Simulation summary

Cs$_{3}$CdI$_{5}$ (space group No. 62) by r2SCAN+rVV10 (remark: without LO-TO splitting) -> maximum zone-center phonon frequency (no LO-TO splitting) 166 cm^-1
WNb$_{2}$Pt (space group No. 38) by PET-MAD-S 1.6 (machine-learned potential) (remark: without LO-TO splitting) -> maximum zone-center phonon frequency (no LO-TO splitting) 222 cm^-1
Sr4ZnS5 (space group I4/mmm) by HSE (remark: without LO-TO splitting) -> maximum zone-center phonon frequency (no LO-TO splitting) 375 cm^-1
K2SrZn2O4 (space group C2/m) by r²SCAN (remark: without LO-TO splitting) -> maximum zone-center phonon frequency (no LO-TO splitting) 560 cm^-1
MnTi$_{2}$O$_{6}$ (space group No. 58) by r²SCAN (remark: without LO-TO splitting) -> maximum zone-center phonon frequency (no LO-TO splitting) 805 cm^-1
copper zinc tin selenide (Cu$_{2}$ZnSnSe$_{4}$) (space group No. 121) by DFT-LDA (remark: without LO-TO splitting) -> maximum zone-center phonon frequency (no LO-TO splitting) 231 cm^-1; vs measured: Cu2ZnSnSe4 (I-4): highest zone-centre phonon 236 cm⁻¹ (powder, Raman)
Sr$_{4}$P$_{2}$ClBr (space group No. 10) by r²SCAN (remark: without LO-TO splitting) -> maximum zone-center phonon frequency (no LO-TO splitting) 270 cm^-1
SrPdAg$_{4}$ (space group No. 187), (10-10) plane strained biaxially by -1% by r²SCAN (remark: without LO-TO splitting) -> maximum zone-center phonon frequency (no LO-TO splitting) 206 cm^-1
Hf$_{2}$PbGeO$_{8}$ (space group No. 35) by r²SCAN (remark: without LO-TO splitting) -> maximum zone-center phonon frequency (no LO-TO splitting) 780 cm^-1
CaRu$_{3}$O$_{12}$ (space group No. 161) by r²SCAN (remark: has imaginary modes; without LO-TO splitting) -> maximum zone-center phonon frequency (no LO-TO splitting) 972 cm^-1
C6H6N2O2 (space group Pna21) by HSE06+D3 (remark: without LO-TO splitting) -> maximum zone-center phonon frequency (no LO-TO splitting) 3506 cm^-1
ScCo$_{2}$Al (space group No. 225) by r²SCAN (remark: without LO-TO splitting) -> maximum zone-center phonon frequency (no LO-TO splitting) 337 cm^-1